Calculated properties

compound; space group; method; bulk modulus [GPa]; experimental value
InGa2AlSb4 (indium gallium aluminum antimonide); I-4; PET-OMAD-S (machine-learned potential); 47; -
intermetallic TaRh5In4; P4/mmm; r2SCAN; 167; -
SnSi5C4Ge2; P3m1; PBEsol; 129; -
intermetallic WCo7; Fm-3m; PBEsol; 256; -
Sb3GaN4; P3m1; MACE-MPA-0 (machine-learned potential); 88; -
K3SbO4; P2/c; r2SCAN; 56; -
Sr5AgZn4; P4/mmm; r2SCAN; 29; -
CsFeI4 (cesium iron iodide); P21/c; r2SCAN+U+rVV10; 11; -
ReB4 (rhenium boride); P63/mmc; rev-vdW-DF2, Reuss's bound, as under hydrostatic pressure; 303; -
intermetallic NbRu4Al3; P4/mmm; HISS; 252; -
K2MgC2O6; R-3m; BEEF-vdW; 52; bulk modulus = 57 GPa (single crystal, synchrotron single-crystal XRD in a diamond-anvil cell)
Ni2GaS3 (nickel gallium sulfide); Cc; r2SCAN; 76; -
InGa4Al3Sb8 (indium gallium aluminum antimonide); R3m; PET-OMat-S (machine-learned potential); 44; -
intermetallic NaLi13Cu7Sn7; R3m; r2SCAN+rVV10; 50; -
Cu2CoIrS4 (copper cobalt iridium sulfide); Pm; PBEsol; 119; -
B4AlSb2PAs2; Imm2; PET-MAD-S 1.6 (machine-learned potential); 106; -
Nb2O5 (niobium oxide); P21/m; r2SCAN+rVV10; 57; -
CoNiPd2; P-6m2; MACE-MPA-0 (machine-learned potential); 168; -
intermetallic NiRhIn2; Fm-3m; r2SCAN+rVV10; 160; -
intermetallic EuIn; P4/mmm; r2SCAN; 37; -
Ti4PbC3 (titanium lead carbide); R-3m; r2SCAN; 169; -
intermetallic SrCaAg2Bi2; P3m1; r2SCAN+rVV10; 47; -
CsSnF3 (cesium tin fluoride); Pnma; r2SCAN; 17; -
gittinsite (ZrCaSi2O7); -; r2SCAN; 147; -